First-principles data

At the HSE level, NaHg2InS4 in I-42m shows a calculated direct band gap of 1.57 eV, a calculated band gap with SOC of 1.57 eV and a calculated minimum vertical band gap in the presence of SOC of 1.57 eV. At the HSE level, NaCaBrCl2 in No. 11 shows a calculated direct band gap of 5.89 eV and a calculated band gap with SOC of 5.79 eV. According to r2SCAN+U+rVV10, V3SeCl7 in No. 8 has a calculated direct band gap of 1.08 eV. According to HSE, inverse spinel magnesium gallium oxide in No. 74 has a calculated direct band gap of 4.53 eV. According to HSE, trigonal potassium germanium fluoride has a calculated direct band gap of 8.76 eV. According to HSE, Rb2NiPt2Se4 in No. 69 has a calculated direct band gap of 1.72 eV, a calculated band gap with SOC of 1.54 eV and a calculated minimum vertical band gap in the presence of SOC of 1.67 eV. According to HSE, C-type lanthanum sesquioxide has a calculated direct band gap of 5.09 eV and a calculated band gap with SOC of 4.91 eV. In the lab, La2O3 (C-form, Ia-3) shows an optical gap of 5.6 eV (film, onset of strong absorption, UV absorption edge). According to HSE, hedenbergite (CaFeSi2O6) has a calculated direct band gap of 3.62 eV. According to r²SCAN, Zr(SeO4)2 in No. 62 has a calculated direct band gap of 3.61 eV. According to HSE, C16H12CuN4O4 in No. 15 has a calculated direct band gap of 3.54 eV. According to HSE, Rb3TcO3 in No. 63 has a calculated direct band gap of 3.09 eV. According to HSE, KTaF6 (potassium hexafluorotantalate(V)) in No. 132 has a calculated direct band gap of 8.65 eV, a calculated band gap with SOC of 8.51 eV and a calculated minimum vertical band gap in the presence of SOC of 8.53 eV. According to HSE, RbMgVCl6 in No. 5 has a calculated direct band gap of 3.01 eV. At the HSE level, Ba2FeSbO6 in Fm-3m shows a calculated direct band gap of 3.40 eV and a calculated band gap with SOC of 3.34 eV. At the HSE level, Mg3CrBr8 in No. 12 shows a calculated direct band gap of 2.62 eV. At the HSEsol level, Sc2Si4O11 in C2/c shows a calculated direct band gap of 7.02 eV, a volumetric mass density of 3.34 g/cm3 and a formation energy ΔEcp relative to the most competing phases of 32 meV per atom. According to HSE, Na3ZnF6 in P21/c has a calculated direct band gap of 1.31 eV. According to HSE, CaAs2P in No. 2 has a calculated direct band gap of 0.17 eV. At the GW (G₀W₀@r2SCAN) level, Bi2(SeO3)2(SeO4) in No. 15 shows a calculated direct band gap of 5.87 eV, a spectral weight of the quasiparticle peak at the VBM of 0.77, a quasiparticle residue at the bottom of the conduction band of 0.81, a calculated band gap with SOC of 5.31 eV and a calculated minimum vertical band gap in the presence of SOC of 5.37 eV. At the HSE level, BaZnSn2F8 in P-1 shows a calculated direct band gap of 4.71 eV, a calculated band gap with SOC of 4.61 eV and a calculated minimum vertical band gap in the presence of SOC of 4.69 eV. At the HSE level, Tl3Tb2HoTe6 in No. 12 (remark: 4f levels left out) shows a calculated direct band gap of 1.61 eV, a calculated band gap with SOC of 0.82 eV and a calculated minimum vertical band gap in the presence of SOC of 1.36 eV. According to HSE, C6H16Cl4CoN2 in No. 15 has a calculated direct band gap of 4.82 eV. At the r²SCAN level, Sc2SnS4 in No. 62 shows a calculated direct band gap of 1.37 eV. At the HSE level, orthorhombic calcium zirconium trioxide in No. 62 shows a calculated direct band gap of 5.64 eV and a calculated band gap with SOC of 5.63 eV. According to GW (G₀W₀@HSE06), Sb2AsSe2 in No. 12 has a calculated direct band gap of 0.60 eV, a spectral weight of the quasiparticle peak at the VBM of 0.78, a quasiparticle residue at the bottom of the conduction band of 0.79, a calculated band gap with SOC of 0.44 eV and a calculated minimum vertical band gap in the presence of SOC of 0.59 eV. According to r2SCAN+U, Ba2PbPuO6 in Fm-3m has a calculated direct band gap of 1.49 eV and a calculated band gap with SOC of 1.19 eV. According to HSE, GaAl2N3 in No. 8 has a calculated direct band gap of 4.69 eV and a calculated band gap with SOC of 4.68 eV. Experimentally, GaAl2N3 (alloy, P63mc) has a band gap of 4.87 eV (film, optical transmittance and reflectance). At the r²SCAN level, Cs2RbEuF6 in No. 14 shows a calculated direct band gap of 1.00 eV. According to HSE, Cu3O2Cl2 in P-1 has a calculated direct band gap of 2.88 eV. According to r2SCAN+U, Mn2Cr3O12 in No. 14 has a calculated direct band gap of 1.15 eV. At the HSE level, ordered Mg0.25Zn0.75Te in No. 121 shows a calculated direct band gap of 2.46 eV. Experiment gives Mg0.25Zn0.75Te (alloy, F-43m) a band gap of 2.4 eV (UV-vis-NIR transmittance). According to HSE, Rb4Mg2PbSn in No. 38 has a calculated direct band gap of 0.52 eV, a calculated band gap with SOC of 0.23 eV and a calculated minimum vertical band gap in the presence of SOC of 0.40 eV.